Simulation summary

| formula | symmetry | system | method | remark | result | measured |
|---|---|---|---|---|---|---|
| NH3 | P213 | - | diffusion Monte Carlo on cohesion (with LDA's fixed nodes) | - | cohesive energy E_coh from diffusion quantum Monte Carlo 3.32 eV per atom | - |
| Hg3 Se7 Zn4 | I-4m2 | - | PET-OMAD-S (machine-learned potential) | - | bulk modulus B 57 GPa | - |
| monoclinic HgCdO2(100) deposited on hexagonal CdSe(10-10) | - | - | r2SCAN+rVV10 | - | work of separation 0.54 J m-2; shortest interfacial contact distance 2.28 Å; interface dipole -0.61 eV | - |
| L12 Cu3Al | Pm-3m | - | r²SCAN | - | average Bader charge of Cu -0.54 e; average Bader charge of Al 1.61 e | - |
| Cd3 Te4 Zn1 | R3m | - | GGA-PBEsol | - | lowest q = 0 optical phonon frequency ν_opt (minus sign if imaginary) 24.39 cm-1 | - |
| rock-salt RbCl | Fm-3m | - | rVV10 | - | atomic volume 35.1 Å^3/atom | volume 35.60 Å³/atom (diffraction) |
| Ag5 As1 Ga1 | P4/mmm | - | GGA-PBEsol | - | average DOS within approximately ±0.2 eV of the Fermi level 0.312 states/eV per atom | - |
| As8 Cu3 Zr4 | P-4m2 | - | r²SCAN | - | unscreened intraband plasma energy 4.30 eV; unscreened plasma energy (minimum over polarisation directions) 1.67 eV; lowest plasmon energy 18.29 eV; solar absorptance of an opaque sample 43 %; visible light transmittance of a 10 nm film 22 %; hyperbolic bandwidth 0.00 eV | - |
| CsRb3Ag2P2 | Pm | - | r2SCAN+rVV10 shifted to the HSE06 gap | - | static refractive index n(0) 2.50; electronic contribution to the dielectric constant 6.25; optical constant n at 589 nm 3.09; optical anisotropy Δn in the long-wavelength limit 0.358; birefringence at 589 nm 0.914; optical absorption edge at 1 μm⁻¹ (direct transitions only) 2.06 eV | - |
| C4H5CdN3O6 | P21/c | - | r2SCAN+rVV10 shifted to the HSE06 gap | - | optical absorption edge at 1 μm⁻¹ (direct transitions only) 5.33 eV; calculated absorption threshold measured from the band-gap energy 0.09 eV; optical absorption edge at 10 μm⁻¹ (direct transitions only) 5.83 eV; direct optical absorption coefficient α at λ = 589 nm 0.00 per μm; theoretical maximum power conversion efficiency of a 0.5 μm thick solar cell from direct absorption 0.0 % | - |
| CaRhIrSn2 | P4/nmm | - | r²SCAN | - | Ca 3d PDOS at E_F (states/eV/Ca atom) 0.33; Rh 4d PDOS at E_F (states/eV/Rh atom) 0.31; Ir 5d PDOS at E_F (states/eV/Ir atom) 0.49; Sn 5s PDOS at E_F (states/eV/Sn atom) 0.043; Sn 5p PDOS at E_F (states/eV/Sn atom) 0.39 | - |
| Ba2 In1 N1 | Cmcm | - | r2SCAN+rVV10 | - | spectral reflectance R(λ) at 450 nm 42 %; spectral reflectance R(λ) at 550 nm 44 %; spectral reflectance R(λ) at 633 nm 43 %; spectral reflectance R(λ) at 650 nm 42 % | - |
| Al3 As6 Ga1 In2 | P3m1 | neutral Al monovacancy (site 1 of 3), 36-site supercell | r²SCAN | doubtful | net spin magnetic moment per cell 0.333 μ_B; max. atomic spin moment m_s 0.033 μ_B | - |
| Ca1 F4 Pd1 | I4/mcm | - | r²SCAN | - | phonon cut-off frequency ν_max 572 cm-1; highest LO phonon frequency at Γ 567 cm-1; ⟨ω_ph⟩ 267 cm-1; equivalent Debye temperature for the first phonon frequency moment 511 K; largest phonon band gap 32 cm-1; zero-point vibrational energy (ZPVE) 49.6 meV atom⁻¹ | - |
| Cd3 Pb1 S2 Te2 | P3m1 | - | r²SCAN | without LO-TO splitting | ω_max(Γ) 252 cm-1 | - |
| Ba3 Ca2 Ge2 N6 | C2/c | - | r²SCAN | - | distance between the nearest germanium and nitrogen atoms 1.85 Å; distance between the nearest calcium and nitrogen atoms 2.33 Å; distance between the nearest barium and nitrogen atoms 2.59 Å | - |
| 3R-WS2 | R3m | +1% axial strain along [11-20] at fixed cross-section | r2SCAN0 | - | calculated VBM–CBM gap 2.24 eV | unstrained WS2 (3R, R3m): optical gap 2.07 eV |
| Ag3 Al1 Ga2 Se6 | I-4 | - | r²SCAN | - | root mean square atomic displacement (Se, ∥ c, 298 K) 0.134 Å; Se RMS displacement ⊥ c at 298 K 0.117 Å | - |
| C1 N1 Ta1 V1 | P-6m2 | - | GGA-PBEsol | - | enthalpy of formation -0.76 eV per atom | - |
| Cr1 Nb1 P3 | P21/m | - | r2SCAN+rVV10 | - | mass density 5.21 g/cc; formation energy with respect to competing phases 65 meV atom⁻¹; E_coh 4.88 eV per atom; electronic DOS g(E_F) 0.13 per eV per atom | - |
| Mo4 Nb6 Ta1 Ti1 | Immm | - | MACE-MPA-0 (machine-learned potential) | - | VRH shear modulus G 41.25 GPa; VRH Young's modulus 116.2 GPa; highest Γ-point phonon frequency of the simulation cell 227.9 cm-1; alloy formation enthalpy from the Immm parent compounds Nb6Mo5Ti and Nb6Ta5Ti 4.426 meV atom⁻¹; Poisson's ratio ν_H in the Hill approximation 0.409; polycrystalline P-wave velocity 5.316 km s⁻¹ | - |
| Ge2 Ta1 Ti1 | Pmmm | - | GGA-PBEsol | - | atomic volume 16.0 Å^3/atom | - |
| Ag2 Al1 B1 O4 | I-4 | - | r²SCAN | - | constant-volume specific heat capacity at 298 K 0.436 J/(g K) | - |
| KIBr2 | R-3m | - | TASK | doubtful | hole effective mass (harmonic mean over directions) 2.292 m0 | - |